compound & space group & theory & volume [Å³/atom] & experiment \\
\hline
C49 TiSi₂ & #63 & PET-OMat-S (machine-learned potential) & 14 & TiSi2 (Fddd): volume = 14.14 Å³/atom (diffraction) \\
Sr₂NdCu₂O₇ & #139 & DFT-r2SCAN & 12 & - \\
Sc₅Mg₂Rh₂Ga & #127 & DFT-r2SCAN & 21 & - \\
La₃Cu₂Sn₄ & #12 & DFT-r2SCAN & 27 & - \\
ZrVSb & #139 & DFT-r2SCAN & 20 & - \\
Ba₂CuAgSb₂ & #187 & DFT-PBEsol & 29 & - \\
Hf4InGa & C2/m & DFT-r2SCAN & 21 & - \\
PtAu & #129 & DFT-r2SCAN & 16 & - \\
BaMgPdZn & #160 & DFT-r2SCAN & 26 & - \\
Ta2NbMo3 & P4/mmm & DFT-r2SCAN & 17 & - \\
SrCaHf2O6 & Imm2 & DFT-HSE06 & 13 & - \\
rock-salt InTe & - & PET-OMAD-S (machine-learned potential) & 29 & volume = 29.22 Å³/atom (diffraction) \\